Ir3Sn4 in R-3m, #166; r²SCAN; interband ε2 (3 eV) 13; interband ε2 (5 eV) 11
non-crystalline Sb14Te13Se64S9; r²SCAN+rVV10 (remark: a learned potential made the glass; this method failed its lab check; its conductivities tend to be low); Allen-Feldman thermal conductivity (600 K) 0.141 W/(m K)
AgAu2Cu in P4/mmm, #123; r²SCAN; plasma energy (a) 8.9 eV; plasma energy (c) 7.7 eV
BiF8In in C2/c, #15; HSE06+D3; energy of formation -2.13 eV/atom
Sc2TiC2 in C2/c; GGA-PBEsol; lowest optical phonon at the zone centre (negative if imaginary) 139.4 cm⁻¹
BaO4Tm2 in Pnma, #62; r²SCAN; shear modulus 70.6 GPa; Young's modulus 181 GPa; Poisson ratio 0.28; density 8.58 g/cm³; hydrostatic bulk modulus 135 GPa; universal anisotropy index 0.11
Hf6Co23 in Fm-3m; r²SCAN; calculated band gap 0.00 eV
ZrGeO4 in I-4m2; GGA-PBEsol; lowest optical phonon at the zone centre (negative if imaginary) 152.7 cm⁻¹; mean electronic relative permittivity 4.423; long-wavelength refractive index (mean over directions) 2.103; birefringence (extraordinary less ordinary index) 0.022
CoRhSb2 in Pnnm, #58; r²SCAN; nearest neighbours (Co–Sb) 2.62 Å; nearest neighbours (Rh–Sb) 2.63 Å
tellurium in R-3, #148; HSE06 with spin–orbit coupling; undoped carriers of each sign (600 K) 7.1e+16 per cm³; undoped carriers of each sign (900 K) 2.2e+18 per cm³
C12H12Cl3NO2 in P-1; r²SCAN+rVV10; energy above hull 303 meV/atom; cohesive energy 4.68 eV/atom; density 1.66 g/cm³
Ba2CuTaO6 in Fm-3m, at 300 K; r²SCAN; frequency below which heat is carried (50%) 72 cm-1; frequency below which heat is carried (90%) 301 cm-1
MoFe2Pt3 in P4/mmm, (110) surface, 5.7 Å film; DFT-LDA; net moment 1.10 μB/atom
As2Ba4Bi5 in P2/m, #10; r²SCAN+rVV10 (remark: metallic, and in good metals electrons carry most of the heat); bulk over shear modulus 3.16; longitudinal sound speed 2.74 km/s; transverse sound speed 1.29 km/s; mean sound speed 1.45 km/s; Debye temperature 132 K; minimum lattice thermal conductivity 0.28 W/(m K)
crystalline V3NbC4 electrode on HfO2; r²SCAN with HSE06 band edges (remark: a learned potential made the glass; doubtful); hole barrier 3.47 eV
alpha-PbO2-type manganese(II) fluoride; r²SCAN+U (remark: without LO-TO splitting); top optical phonon 473 cm-1; vs measured: MnF2 (rutile, antiferromagnetic, P42/mnm): highest zone-centre phonon 480.5 cm⁻¹ (5 K, Raman scattering)
F4LaTl(001) surface in P4/mmm, #123; r²SCAN; surface ionization energy 6.42 eV
IrSiZr in Pnma, #62; r²SCAN; shear modulus 120 GPa; Young's modulus 303 GPa; Poisson ratio 0.27; density 10.8 g/cm³; hydrostatic bulk modulus 215 GPa; universal anisotropy index 0.09
N2Ra2Zn in I4/mmm, #139; r²SCAN; energy above hull 0.0 meV/atom; cohesive energy 3.24 eV/atom; density 7.42 g/cm³; formation energy with spin-orbit coupling -0.452 eV/atom
Cl6NaRbZr in P-31c, #163; r²SCAN with spin–orbit coupling; valence spin splitting 0.00 meV; valence spin splitting coefficient α 0.00 eV Å; conduction spin splitting 0.00 meV; conduction spin splitting coefficient α 0.00 eV Å
Na4O3Zn in Cc, #9; r²SCAN; electronic permittivity 3.06; lowest optical vibration at Γ 54 cm⁻¹; highest vibration at Γ, with the longitudinal shift 596 cm⁻¹; mean frequency of the polar vibrations 94 cm⁻¹
Nb2O2(SO4)3 in Pna21, interstitial Nb; HSE; transition level above valence band (+5/+4) 1.52 eV; transition level below conduction band (+5/+4) 3.23 eV; transition level above valence band (+4/+3) 2.24 eV; transition level below conduction band (+4/+3) 2.51 eV; transition level above valence band (+3/+2) 2.56 eV; transition level below conduction band (+3/+2) 2.19 eV
K2PaSe6Y2 in C2/m, #12; r²SCAN+rVV10; sizes of spin moments (with spin-orbit coupling, Pa) 0.88 μB; net spin moment (with spin-orbit coupling) 0.93 μB per formula unit
Co3La in Pmmn, #59; r²SCAN with spin–orbit coupling; orbital moments (spins along b, La) 0.000 μB
magnesium cyanamide in R-3m, #166, vanadium dopant on a magnesium site, growth conditions giving the lowest defect formation energy; r²SCAN with HSE06 band edges; formation energy with Fermi level at valence band top (charge 0) 2.35 eV; formation energy with Fermi level at valence band top (charge -1) 7.69 eV; formation energy with Fermi level at valence band top (charge -2) 11.79 eV
Ga6As5Sb in P3m1; PET-MAD-S 1.6 (machine-learned potential); energy of formation -0.38 eV/atom
CCr3Ni3 in Fd-3m, #227, double counting: fixed, bands: pbesol, kelvin: 600; PBEsol+DMFT at 600 K with a fixed double counting, paramagnetic; paramagnet's gap by DMFT 0.0 eV; mass enhancement by DMFT 2.27; electronic heat capacity coefficient γ by DMFT, per formula unit 74.7 mJ/(mol K²); paramagnet's largest lasting local moment along one axis by DMFT 1.39 μB; largest instantaneous local moment along one axis by DMFT 2.45 μB
Ir2ScY in Cmmm, #65; r²SCAN; plasma frequency 4.84 eV; rms Fermi velocity 7.35 ×10⁵ m/s; resistivity times mean free path 16.8 ×10⁻¹⁶ Ω m²; lowest plasma frequency 4.27 eV; highest plasma frequency 5.77 eV; resistivity times mean free path along best axis 10.5 ×10⁻¹⁶ Ω m²
Ba2H7InO7 in C2/c, #15; r²SCAN; distance to the next valence band 0.00 eV
CdC7H2O6·3H2O in P1, electrons; r²SCAN with spin–orbit coupling (remark: The electrons are so heavy that they may hop rather than move in bands, which the calculation assumes); highest power factor over relaxation time (300 K) 8.2 ×10¹⁰ W/(m K² s); highest power factor over relaxation time (600 K) 10 ×10¹⁰ W/(m K² s); highest power factor over relaxation time (900 K) 8.9 ×10¹⁰ W/(m K² s)
CdPb2S4Sn in R3m, #160; HSE; calculated band gap 0.75 eV
AlAm2H7 in C2/c, #15; r²SCAN; electrons per atom (filled shells, Am 6d) 1.7; band centre from the valence band top (filled shells, Am 6d) -4.97 eV; electrons per atom (filled shells, Am 5f) 6.8; band centre from the valence band top (filled shells, Am 5f) -0.74 eV; electrons per atom (filled shells, Al 3p) 1.7; band centre from the valence band top (filled shells, Al 3p) -5.98 eV